First-principles data

- hexagonal IrCeSb (P6$_3$mc, No. 186): r2SCAN average volume per atom 22.9 Å3/atom
- hexagonal Tl$_3$Pd$_2$Na (P6/mmm, No. 191): r2SCAN average volume per atom 25.4 Å3/atom
- monoclinic Ho$_4$Ca$_3$O$_9$ (C2/m, No. 12): r2SCAN average volume per atom 13.9 Å3/atom
- monoclinic W$_2$Te$_3$O$_{15}$ (C2/c, No. 15): r2SCAN average volume per atom 12.0 Å3/atom
- rhombohedral GeSiC$_2$ (R3m, No. 160): SevenNet-l3i5 (machine-learned potential) average volume per atom 12.0 Å3/atom
- trigonal Sn$_2$CuAg (P$\bar{3}$m1, No. 164): r2SCAN average volume per atom 20.9 Å3/atom
- tetragonal CdCs$_3$H$_5$ (I4/mcm, No. 140): r2SCAN+rVV10 average volume per atom 23.7 Å3/atom
- LiIrGa2 (Fm-3m), at 6 GPa: PBEsol average volume per atom 13.1 Å3/atom; vs observed: LiIrGa2 (Fm-3m) at ambient pressure: volume = 13.53 Å³/atom (diffraction)
- rhombohedral HfSiC$_2$ (R3m, No. 160), +0.5% biaxial strain in the (0001) plane: PBEsol average volume per atom 13.1 Å3/atom
- tetragonal rubidium azide (P4/mmm, No. 123), at 4 GPa: PET-MAD-S 1.6+D3(BJ) (machine-learned potential) average volume per atom 16.7 Å3/atom
- RhIrTe4 (P-3m1): r2SCAN average volume per atom 24.8 Å3/atom
- tetragonal WTaLiO$_6$ (P4$_2$nm, No. 102): r2SCAN average volume per atom 11.2 Å3/atom
- rocksalt niobium(IV) carbide: PBEsol average volume per atom 11.0 Å3/atom; vs observed: volume = 11.16 Å³/atom (diffraction)
- trigonal NaGeSbTe$_3$ (P3m1, No. 156): r2SCAN+rVV10 average volume per atom 29.6 Å3/atom
- Sr2Hf2Ta2O11 (P21/c): HSE06 average volume per atom 12.7 Å3/atom
- HgC2O2F3 (P-1): r2SCAN+rVV10 average volume per atom 13.5 Å3/atom; vs observed: HgC2O2F3 (C2/c): volume = 14.75 Å³/atom (diffraction)
- gallium(III) phosphide, at 8 GPa: PBE average volume per atom 19.3 Å3/atom; vs observed: GaP (F-43m) at ambient pressure: volume = 20.24 Å³/atom (diffraction)
- rhombohedral HfBa$_4$Sb$_2$Se$_2$S (R3m, No. 160): HSE06 average volume per atom 34.0 Å3/atom
- orthorhombic cadmium orthosilicate (Fddd, No. 70): PBE average volume per atom 13.0 Å3/atom
- monoclinic Na$_3$BN$_2$ (C2/m, No. 12): r2SCAN average volume per atom 13.7 Å3/atom; vs observed: Na3BN2 (P21/c): volume = 13.87 Å³/atom (diffraction)
- Al2PSb (P-4m2), at 2 GPa: PBE+D3 average volume per atom 24.1 Å3/atom
- Pd2AuH2 (I4/mmm): r2SCAN average volume per atom 10.8 Å3/atom
- Mo3Ir (Pm-3n): CHGNet 0.3.0 (machine-learned potential) average volume per atom 15.5 Å3/atom
- tetragonal FeMn$_8$H (I4/mmm, No. 139): r2SCAN average volume per atom 12.7 Å3/atom